According to HSE06, BaSrAu4Ag2Zn4 (space group C2/m, No. 12) has a cell volume per atom of 21.9 Å³ per atom.

According to r²SCAN+U, MnInF4 (space group P-1, No. 2) has a cell volume per atom of 12.7 Å³ per atom.

Measurements on Tl4PbTe3 (I4/mcm) find a volume of 31.96 Å³/atom (diffraction). At the PBE level, Tl4PbTe3 (space group I4/mcm, No. 140) shows a cell volume per atom of 34.0 Å³ per atom.

At the r²SCAN level, TiNi2Cu (space group Pmmn, No. 59) shows a cell volume per atom of 11.8 Å³ per atom.

At the r²SCAN level, La3BiO2 (space group I4/mmm, No. 139) shows a cell volume per atom of 23.9 Å³ per atom.

According to r²SCAN, Mg3ZrZn4 (space group P4/mmm, No. 123) has a cell volume per atom of 17.4 Å³ per atom.

At the HSE06+D3 level, InGa7Se5S3 (space group P3m1, No. 156) shows a cell volume per atom of 24.4 Å³ per atom.

According to r²SCAN, BaRu2O7 (space group Ama2, No. 40) has a cell volume per atom of 13.2 Å³ per atom.

According to r²SCAN+rVV10, P4O4Te2 (space group I-4, No. 82) has a cell volume per atom of 22.0 Å³ per atom.

According to PBEsol, AgZnAsO4 (space group I-4, No. 82) has a cell volume per atom of 14.5 Å³ per atom.

According to r²SCAN, Ta4Co4Si7 (space group I4/mmm, No. 139) has a cell volume per atom of 12.8 Å³ per atom.

According to r²SCAN+U, NaFe2Rh3O8 (space group P4332) has a cell volume per atom of 11.0 Å³ per atom.